LiSbAt4 (C2/m) | r2SCAN+rVV10 | theoretical band gap: 1.08 eV
NaYMgWO6 (P21) | r²SCAN | theoretical band gap: 4.00 eV
C34H26F2N10O4Pd (P-1) | HSE | theoretical band gap: 2.12 eV
(1 1 0)-oriented WNi2Cu surface (P4/mmm), 5.6 Å thick film | DFT-LDA | theoretical band gap: 0.00 eV
In2TeS4 (I-4) | HSE | theoretical band gap: 0.50 eV
Sr2CaSnTe2Se2 (P2/m), shear strain of +1.2% between the [001] and [010] directions | HSE | theoretical band gap: 2.30 eV
Rb5AlO4 (Pbca) | HSE | theoretical band gap: 2.81 eV
Nb3MnSi2Sn2 (P-6m2), on the lattice of Nb3TiSi2Sn2 | GGA-PBEsol | theoretical band gap: 0.00 eV
barium triselenide (P-42_1m), [100] axis strained by +3.6%, remaining dimensions unchanged | HSE | theoretical band gap: 1.79 eV [observed: unstrained BaSe3 (P-421m): band gap 1.6 eV (powder, optical absorption edge)]
Hg2ReBr8 (C2/m) | HSE | theoretical band gap: 2.14 eV
Hf2TaTiO8 (C222) | LAK | theoretical band gap: 0.69 eV
Li4MgCdSn2 (P-4m2) | HSE | theoretical band gap: 0.00 eV
ordered Ga0.4Al0.6P (I-4m2), 3 GPa | HSE | theoretical band gap: 2.17 eV
PbCdS2 (Pmn2_1), 1 GPa | MS0 | theoretical band gap: 0.48 eV
terbium orthotantalate (P2/c) | HSE (remark: 4f levels left out) | theoretical band gap: 5.68 eV [observed: TbTaO4 (C2/c): band gap 4.0 eV (optical transmittance)]
CrFe2Rh (I-4m2) | r²SCAN | theoretical band gap: 0.00 eV
ordered Al0.5In0.375Ga0.125 (P4/mmm) | HSE03 | theoretical band gap: 0.00 eV
Ba2HfO4 (I4/mmm) | r²SCAN | theoretical band gap: 3.84 eV
LiLa2TcO6 (P21/c) | r²SCAN | theoretical band gap: 0.17 eV
Sn3Pb3STe5 (Cm), -1.6% biaxial strain in the (001) plane | HSE | theoretical band gap: 0.54 eV
Ge2STe (R3m), +1.5% biaxial strain in the (0001) plane | optB88-vdW | theoretical band gap: 0.76 eV
Cs2NaTbBr6 elpasolite | HSE (remark: 4f levels left out) | theoretical band gap: 5.49 eV
NaBa2Fe2N3 (C2/c) | HSE | theoretical band gap: 1.53 eV
RbNb(PO4)2 (C2/m) | HSE | theoretical band gap: 4.32 eV